DFT results

Crystal, Space group, Case, expt., Theory, Remark, Result
RbNdSiSe4, P21/m, -, -, r2SCAN+rVV10 shifted to the HSE06 gap, 4f levels left out, threshold energy for direct absorption of 1 per micrometer 3.29 eV; computed onset energy in excess of the band gap E_g 0.55 eV; threshold energy for direct absorption of 10 per micrometer 3.58 eV; optical absorption coefficient for vertical transitions at a wavelength of 589 nm 0.00 per μm; ideal PCE at 0.5 μm absorber thickness (direct transitions only) 2.6 %
intermetallic Sr4PdGa, C2/c, -, -, r2SCAN, -, shortest Sr–Pd bond length 3.15 Å; shortest Sr–Ga bond length 3.32 Å
hafnium zinc germanide Hf2ZnGe4, Cmcm, -, -, r2SCAN, -, free-carrier plasma energy without interband screening 3.10 eV; unscreened plasma energy (minimum over polarisation directions) 1.55 eV; lowest volume plasmon energy E_p 17.81 eV; solar absorptivity of the opaque material 42 %; daylight transmittance of a 10 nm film 17 %; hyperbolic window width 0.00 eV
"HfO2-La2O3-Ta2O5-TiO2 glass (15 mol% La2O3, 10 mol% Ta2O5 and 8.8 mol% TiO2, balance HfO2)", -, -, -, r2SCAN with HSE06's shift, a learned potential made the glass, computed Tauc optical gap 4.702 eV; refractive index n at λ = 633 nm 2.089
rubidium potassium beryllium iodide RbKBeI4, P21/m, -, -, r2SCAN+rVV10, -, zz component of the Rb electric-field-gradient tensor in its principal axis system 0.93 ×10²¹ V/m²; η_Q(Rb) 0.73; absolute value of the nuclear quadrupole coupling constant of rubidium 3.01 MHz; frequency of the uppermost Rb NQR line 1.63 MHz; zz component of the K electric-field-gradient tensor in its principal axis system -0.91 ×10²¹ V/m²; η_Q(K) 0.71
Ac3O4Br, Cmcm, -, -, r2SCAN, has imaginary modes; without LO-TO splitting, maximum zone-center phonon frequency (no LO-TO splitting) 502 cm⁻¹
bismuth nickel platinum oxide Bi2NiPtO6, R3, -, -, r2SCAN+U, -, conduction-band effective mass parallel to the ab plane 0.69 mₑ; electron effective mass along [001] 0.67 mₑ
GeAs3, R-3m, -, -, r2SCAN+rVV10, -, relaxation strain of the exfoliated layer -1.5 %; bulk interlayer spacing 3.54 Å; distance of closest approach between atoms of different layers 3.08 Å
GaTaO4, C2/m, -, -, r2SCAN, -, average on-site IFC (Ga) 272 N/m; average on-site IFC (Ta) 640 N/m; average on-site IFC (O) 263 N/m
BiMgS2Br, C2/m, -, -, r2SCAN, -, electron effective mass m* 0.46 mₑ
yttrium manganese iron oxide YMnFeO4, P2/m, -, -, r2SCAN, -, modulus of rigidity (G) 55 GPa; Young's modulus E 147 GPa
orthorhombic LaInO3, Pnma, electrons, -, r2SCAN+SOC, -, largest ratio of power factor to scattering time at 300 K 2.9 ×10¹⁰ W/(m K² s); largest ratio of power factor to scattering time at 600 K 7.9 ×10¹⁰ W/(m K² s); largest ratio of power factor to scattering time at 900 K 14 ×10¹⁰ W/(m K² s)
SrIrSiN, P4/nmm, -, -, r2SCAN, -, zz component of the N electric-field-gradient tensor in its principal axis system -0.25 ×10²¹ V/m²; η_Q(N) 0.00; absolute value of the nuclear quadrupole coupling constant of nitrogen 0.124 MHz; frequency of the uppermost N NQR line 0.093 MHz
intermetallic AgAl, I41/amd, -, AgAl (R-3m): volume = 17.18 Å³/atom (diffraction), r2SCAN-L, -, cell volume per atom 16.7 Å3/atom
sodium manganese protactinium telluride Na2Mn2PaTe6, C2/m, -, -, HSE06, -, computed energy band gap 0.00 eV
nickel germanide Ni3Ge2, Pmma, -, -, r2SCAN, -, "ħω_p,a 3.9 eV; plasma energy ħω_p in the b direction 5.3 eV; ω_p (E ∥ c) 3.0 eV"